When the Ag3Sn(100)/AlGaN2(010) [wurtzite (10-10)] interface is calculated with r2SCAN+rVV10 with HSE06 band edges (remark: this method failed a lab check: a barrier's change between two metals on one substrate), the electron barrier is 2.14 eV and the hole barrier is 2.25 eV.

We ran r2SCAN+SOC on La2Ru3Ge5 (Ibam, no. 72) (remark: The undoped crystal's own electrons and holes change the coefficient by 10 μV/K or more up to 10²¹ per cm³ at 300 K, up to 10²¹ at 600 K and up to 10²¹ at 900 K, and the second set's often at heavier doping and lower temperature too. Those values hang on the overlap, and on giving electrons and holes the same relaxation time. HSE06 gives these bands no gap) and found that its undoped Seebeck coefficient with scattering by density of states (300 K) is -10 μV/K, its undoped Seebeck coefficient with scattering by density of states (600 K) is -10 μV/K and its undoped Seebeck coefficient with scattering by density of states (900 K) is -7 μV/K.

When Hf2TiZnN (P4/mmm, no. 123) is calculated with r2SCAN, the quadrupole coupling size (Ti) is 66.6 MHz, the highest NQR line (Ti) is 14.3 MHz, the field gradient Vzz (Zn) is -1.25 ×10²¹ V/m², the field gradient's asymmetry (Zn) is 0.00, the quadrupole coupling size (Zn) is 3.70 MHz and the highest NQR line (Zn) is 1.11 MHz.

When tin-119 Mössbauer spectra of Y3IrPtAl2Sn2 (Amm2, no. 38) is calculated with r2SCAN, the isomer shift against CaSnO3 or SnO2 (Sn) is 1.80 mm/s, the quadrupole splitting (Sn) is 1.23 mm/s, the field gradient Vzz (Sn) is -14.6 ×10²¹ V/m² and the field gradient's asymmetry (Sn) is 0.27.

When MgMn2Pd9 (P4/mmm, no. 123) is calculated with r2SCAN, the states at the Fermi level per eV per atom of its element (Mn 3d) is 0.22 and the states at the Fermi level per eV per atom of its element (Pd 4d) is 0.90.

We ran PBEsol+SOC on 1T-nickel ditelluride (P-3m1, no. 164) and found that its plasma energy (a) is 5.1 eV and its plasma energy (c) is 4.9 eV.

When Ba3V2Se8 (R-3m, no. 166) is calculated with r2SCAN+SOC (remark: The undoped crystal's own electrons and holes change the coefficient by 10 μV/K or more up to 10¹⁸ per cm³ at 900 K, and the second set's often at heavier doping and lower temperature too. Those values hang on the gap, and on giving electrons and holes the same relaxation time. r2SCAN usually makes a gap too narrow. HSE06 gives these bands a gap of 1.50 eV), the undoped carriers of each sign (600 K) is 2.5e+16 per cm³ and the undoped carriers of each sign (900 K) is 1.1e+18 per cm³.

We ran r2SCAN on FeCo2Ni3 (P21/m, no. 11) and found that its energy of formation is -0.01 eV per atom.

When Pd substituting for Au (Pd_{Au}) (6-fold site) in Ba2Pt5Au5 (Pmmm, no. 47) (1 in every 10 substituted) is calculated with r2SCAN, the density of states within about 0.4 eV of the Fermi level is 0.472 states/eV per atom.

We ran r2SCAN with HSE06 band edges on Ni substituting for vanadium (Ni_{V}) in pucherite (bismuth vanadium tetraoxide) (growth conditions giving the lowest defect formation energy) (remark: further charges may be stable) and found that its formation energy with Fermi level at valence band top (charge -3) is 7.38 eV.

We ran r2SCAN on YScSe3 (Cmcm, no. 63) and found that its mean Bader charge (Y) is 1.97 e, its mean Bader charge (Sc) is 1.81 e and its mean Bader charge (Se) is -1.26 e.

When BaSrSi (F-43m) is calculated with LDA, the longitudinal speed of sound in a polycrystal is 3.440 km/s, the transverse speed of sound in a polycrystal is 1.856 km/s and the elastic Debye temperature is 185.1 K.

We ran HSE06 on Nb2Ge (I4/mcm, no. 140) and found that its energy of formation is -0.49 eV per atom.

When Zr6Pd16Al7 (Fm-3m, no. 225) is calculated with r2SCAN, the bulk modulus is 164 GPa.

We ran MACE-MPA-0 (machine-learned potential) on MoMnFeAl (P4mm, no. 99) (+3.6% biaxial strain parallel to (100)) and found that its energy relative to the unstrained cell is 25.20 meV/atom and its mean in-plane stress, positive in tension is 8.392 GPa.

We ran r2SCAN on the (20-21) surface plane of LaAu3Si2 (P6/mmm, no. 191) (remark: perhaps lowered by a distortion) and found that its surface energy is 0.73 J/m².

When Ga substituting for Zn neighboring Sn substituting for Zn (Ga_{Zn}–Sn_{Zn}) in zinc monoxide is calculated with HSE06, the binding energy (positive if they attract) (Fermi level at the valence band's top) is -0.81 eV, the binding energy (positive if they attract) (Fermi level at mid-gap) is -0.81 eV, the binding energy (positive if they attract) (Fermi level at the conduction band's bottom) is 0.00 eV and the binding energy (positive if they attract) (between neutral defects) is 0.00 eV.

We ran r2SCAN on MnScGaS4 (Pnma, no. 62) and found that its rms displacement at 298 K (Ga, a) is 0.099 Å, its rms displacement at 298 K (Ga, b) is 0.103 Å, its rms displacement at 298 K (Ga, c) is 0.080 Å, its rms displacement at 298 K (S, a) is 0.095 Å, its rms displacement at 298 K (S, b) is 0.096 Å and its rms displacement at 298 K (S, c) is 0.090 Å.

We ran LDA on the (10-10) surface plane of Sc6MnAs2 (P-62m, no. 189) (6.2 Å thin film) (remark: doubtful: it includes the strain energy of another functional's geometry) and found that its surface energy is 1.29 J/m².

When SrYAgTe2Se (Cmcm) is calculated with r2SCAN+rVV10, the bulk over shear modulus is 1.79, the longitudinal sound speed is 3.71 km/s, the transverse sound speed is 2.10 km/s, the mean sound speed is 2.33 km/s, the Debye temperature is 227 K and the minimum lattice thermal conductivity is 0.47 W/(m K).

We ran r2SCAN on NiRhIrPd (P4mm, no. 99) and found that its net moment is 0.00 μB per atom.

We ran r2SCAN on MnFeSn4 (I4/mcm, no. 140) and found that its elastic constant (C11) is 143 GPa, its elastic constant (C12) is 19.7 GPa, its elastic constant (C13) is 32.5 GPa, its elastic constant (C33) is 168 GPa, its elastic constant (C44) is 32.9 GPa and its elastic constant (C66) is 54.2 GPa.

When In3GaSb4 (P-43m, no. 215) is calculated with r2SCAN+rVV10, the bulk modulus is 48 GPa.

When EuNi12B6 (R-3m, no. 166) is calculated with r2SCAN, the volume is 10.0 Å³ per atom. In the lab, EuNi12B6 (R-3m) shows a volume of 10.27 Å³/atom (diffraction).

When Ti2In5 (P4/mbm) is calculated with r2SCAN, the Curie Weiss temperature is 83 K.

We ran r2SCAN+rVV10 on KNa5Bi2 (P3m1) and found that its volume is 32.5 Å³ per atom.

When C5H7Br3N2 (P21/c, no. 14) is calculated with r2SCAN+rVV10, the electron density of states mass is 5.6 m_e, the effective density of conduction states at 300 K is 3.3e+20 per cm³, the distance to the next conduction band is 0.00 eV, the hole mass is 14 m_e, the hole density of states mass is 13 m_e and the effective density of valence states at 300 K is 1.1e+21 per cm³.

We ran HSE06+SOC on Ca2ZnBi2 (Cmc21, no. 36) and found that its undoped carriers of each sign (300 K) is 2.3e+19 per cm³, its undoped carriers of each sign (600 K) is 3.4e+19 per cm³ and its undoped carriers of each sign (900 K) is 5e+19 per cm³.

When a vacant Si site (Va_{Si}) in Y3CuSiS7 (P63, no. 173) is calculated with r2SCAN with HSE06 band edges (remark: further charges may be stable), the transition level above valence band (-2/-4) is 1.82 eV and the transition level below conduction band (-2/-4) is 0.93 eV.

When SrPdAl3 (I4mm, no. 107) is calculated with r2SCAN+rVV10, the calculated band gap is 0.00 eV.

When TiW7 (P4/mmm, no. 123) is calculated with the Boltzmann equation for a metal (r2SCAN, scaled by Ziman's formula, with PBEsol's spin-orbit correction), the phonon-limited resistivity at 77 K by Ziman's formula in r2SCAN, with any correction for spin-orbit coupling is 0.70 μΩ cm.

We ran HSE06 on a neutral vacant Se site (Va_{Se}) in a sheet of Mo2SSeTe2 (periodic cell with 36 atoms) and found that its calculated widest gap near the Fermi level is 1.323 eV and its calculated gap between filled and empty levels is 1.323 eV.